[r2SCAN meta-GGA] gallium antimonate (Cmmm): shear modulus = 110 GPa, Young's modulus = 281 GPa
[r²SCAN+rVV10] rock-salt yttrium monoantimonide: shear modulus = 41 GPa, Young's modulus = 102 GPa
[r2SCAN meta-GGA] Ca-Au-Sn compound CaAu2Sn2 (C2/m): shear modulus = 19.2 GPa, Young's modulus = 52.9 GPa, Poisson ratio = 0.38, density = 9.12 g/cm³, hydrostatic bulk modulus = 69.8 GPa, universal anisotropy index = 1.4
[r2SCAN meta-GGA] B13C2 (R-3m): shear modulus = 165 GPa, Young's modulus = 399 GPa, Poisson ratio = 0.21, density = 2.46 g/cm³, hydrostatic bulk modulus = 229 GPa, universal anisotropy index = 0.55; vs experimental value: shear modulus 203 GPa, Young's modulus 480 GPa, bulk modulus 239 GPa (trigonal boron carbide, ordered, single crystal, 293 K, single-crystal XRD in diamond anvil cell); B6.5C (alloy, R-3m): density 2.44 g/cm³ (X-ray)
[r2SCAN meta-GGA] aluminium phosphite (P63/m): shear modulus = 27.9 GPa, Young's modulus = 67.4 GPa, Poisson ratio = 0.21, density = 2.56 g/cm³, hydrostatic bulk modulus = 32.2 GPa, universal anisotropy index = 3.2
[r2SCAN meta-GGA] calcium zinc fluoride (CaZn3F8) (Cm): shear modulus = 28.0 GPa, Young's modulus = 75.2 GPa, Poisson ratio = 0.34, density = 4.11 g/cm³, hydrostatic bulk modulus = 79.1 GPa, universal anisotropy index = 0.51
[r²SCAN+D4] silicon(IV) sulfide (P21/c): shear modulus = 8 GPa, Young's modulus = 20 GPa
[r2SCAN meta-GGA] rubidium mercury zinc fluoride (RbHgZnF6) (F-43m): shear modulus = 27 GPa, Young's modulus = 72 GPa